r²SCAN run on orthorhombic Al2GeO5 [#63] finished: energy above hull = 58 meV/atom, cohesive energy = 5.86 eV/atom, density = 4.35 g/cm³
r²SCAN+rVV10 run on orthorhombic Sr2CdAsP [#36] finished: nearest neighbours (Cd–As) = 2.68 Å, nearest neighbours (Cd–P) = 2.73 Å, nearest neighbours (Sr–As) = 3.04 Å
r²SCAN + SOC run on cubic CaRh2O4 [#227] (remark: The undoped crystal's own electrons and holes change the coefficient by 10 μV/K or more up to 10¹⁸ per cm³ at 900 K, and the second set's often at heavier doping and lower temperature too. Those values hang on the gap, and on giving electrons and holes the same relaxation time. r2SCAN usually makes a gap too narrow. HSE06 gives these bands a gap of 3.12 eV) finished: undoped Seebeck coefficient with scattering by density of states (900 K) = -836 μV/K
r²SCAN run on monoclinic Mg2ZnO3 [#9] (remark: signs depend on the cell's orientation) finished: piezoelectric stress coefficient (e11) = 0.64 C/m², piezoelectric stress coefficient (e12) = -0.63 C/m², piezoelectric stress coefficient (e13) = 0.00 C/m², piezoelectric stress coefficient (e15) = 0.45 C/m², piezoelectric stress coefficient (e24) = 0.46 C/m², piezoelectric stress coefficient (e26) = -0.63 C/m²
r²SCAN run on Nb2AuN [Cmcm] finished: bulk modulus = 216 GPa
r²SCAN run on cubic ScCo4Au [#216] finished: site moments (Sc) = -0.39 μB, site moments (Co) = 1.87 μB
r²SCAN+rVV10 run on Pt3Si(11-1)/copper(111) interface finished: work of separation = 3.40 J/m², shortest distance across = 2.37 Å, contact potential = 0.539 eV
r²SCAN with HSE06 band edges run on CaBi2O4 [C2/m], Bi on Ca's site, in the growth that favours it most (remark: further charges may be stable) finished: formation energy with Fermi level in mid gap = -0.27 eV
r²SCAN run on MoSi2(110) film on Si(111) substrate, Co on the Mo site at the interface, 1.95×10¹⁴ per cm² (remark: the contact is strongly strained; an idealized interface; this method failed its lab check) finished: segregation energy (from the interior of MoSi2) = -1.20 eV
optB86b-vdW run on orthorhombic In4GaP4Bi [#44] finished: formation energy = -0.12 eV per atom
r²SCAN run on Sc2MgFeC [P4/mmm] finished: field gradient Vzz (Sc) = -7.26 ×10²¹ V/m², field gradient's asymmetry (Sc) = 0.39, quadrupole coupling size (Sc) = 38.6 MHz, highest NQR line (Sc) = 8.15 MHz, field gradient Vzz (Mg) = -0.74 ×10²¹ V/m², field gradient's asymmetry (Mg) = 0.00
r²SCAN run on Ti5Ru4Au [P4/mmm] finished: states at Fermi level with spin-orbit coupling = 0.45 per eV per atom
r²SCAN run on hexagonal Hf4C2SbP [#187] finished: states at Fermi level with spin-orbit coupling = 0.48 per eV per atom
r²SCAN run on orthorhombic Ca2NpS4 [#55] finished: site moments (Np) = 2.91 μB
r²SCAN+rVV10 with HSE06 band edges run on bilayer with phosphorene on top of lead iodide (remark: this method failed a lab check: barrier for holes) finished: hole barrier from the lower sheet into the upper = -1.41 eV
r²SCAN + SOC run on Cu2BeSiTe4 [I-42m] (remark: The undoped crystal's own electrons and holes change the coefficient by 10 μV/K or more up to 10¹⁸ per cm³ at 300 K, up to 10¹⁹ at 600 K and up to 10²⁰ at 900 K, and the second set's often at heavier doping and lower temperature too. Those values, of which some even have their sign reversed, hang on the gap, and on giving electrons and holes the same relaxation time. r2SCAN usually makes a gap too narrow. HSE06 gives these bands a gap of 0.64 eV) finished: undoped Seebeck coefficient with scattering by density of states (300 K) = 106 μV/K, undoped Seebeck coefficient with scattering by density of states (600 K) = -13 μV/K, undoped Seebeck coefficient with scattering by density of states (900 K) = -23 μV/K
r²SCAN run on orthorhombic Gd3GaO6 [#36] finished: lowest optical vibration at Γ = 71 cm⁻¹
r²SCAN run on Zr2Mn3Al [P63/mmc] finished: log moment slope with log volume = 1.21, hydrostatic bulk modulus = 88.3 GPa
r²SCAN run on L10 NiPt, Ru at infinite dilution (remark: it replaces Ni; with a chemical potential of -0.16 eV for the replaced atom) finished: heat of solution from its element = 0.42 eV
r²SCAN run on Ni3Rh8 [C2/m] finished: nearest neighbours (Ni–Rh) = 2.56 Å, nearest neighbours (Rh–Rh) = 2.61 Å
HSE06+BSE run on orthorhombic BSe [#42] finished: binding energy of the lowest direct exciton = 0.261 eV, energy of the lowest bright exciton = 3.631 eV, refractive index at 589 nm with excitons = 2.795
r²SCAN run on tetragonal SrPdAuSi2 [#119] finished: states at Fermi level with spin-orbit coupling = 0.41 per eV per atom
MS-B86bl run on trigonal Cd2Zn4Se3Te3 [#156] finished: formation energy = -0.48 eV per atom
r²SCAN+U run on Co3O4 [Fd-3m] finished: energy above hull = 0.0 meV/atom, density = 6.05 g/cm³ [observed: density = 6.07 g/cm³ (288 to 298 K)]
r²SCAN+rVV10 run on Ba6Se5 [C2/m] finished: magnetisation = 0.023 T, spin polarisation at Fermi level = -22 %
r²SCAN+D3(BJ)-ATM run on cubic Rb6OTe2 [#225] finished: calculated smallest direct gap = 1.894 eV
HSE06 run on cubic GaNb4S8 [#216] finished: volume = 19.2 Å³ per atom [observed: volume = 19.14 Å³/atom (293 K, diffraction)]
a learned potential run on amorphous Al48Si42Mg10 oxide finished: density = 2.574 g/cm³, number density = 76.724 atoms/nm³, mean coordination of the cations = 4.219
PBEsol, at the ground state's structure run on orthorhombic SrCaBN2Cl [#62] finished: estimated depth of Ce³⁺'s 5d level below the conduction band = 0.63 eV
r²SCAN run on rhombohedral NaAlNb(PO4)3 [#161] finished: quadrupole coupling size (Al) = 0.223 MHz, highest NQR line (Al) = 0.067 MHz, field gradient Vzz (Nb) = 0.63 ×10²¹ V/m², field gradient's asymmetry (Nb) = 0.00, quadrupole coupling size (Nb) = 4.89 MHz, highest NQR line (Nb) = 0.814 MHz
r²SCAN and r²SCAN+rVV10 run on orthorhombic BaAg2SiSe4 [#23] (remark: signs depend on the cell's orientation) finished: electrons' part of the Pockels coefficient (r41) = -0.86 pm/V, electrons' part of the Pockels coefficient (r52) = -0.81 pm/V, electrons' part of the Pockels coefficient (r63) = -0.73 pm/V
r²SCAN run on orthorhombic FeCo6Al5 [#65], (021)-oriented surface, a half-occupied layer of Al termination above Co, Al, Co, Al, Co and Fe finished: work function = 4.35 eV